The first ionization energy of the bismuth atom is 703 kJ/mol.

The measured first ionization energy of polonium is 812 kJ/mol.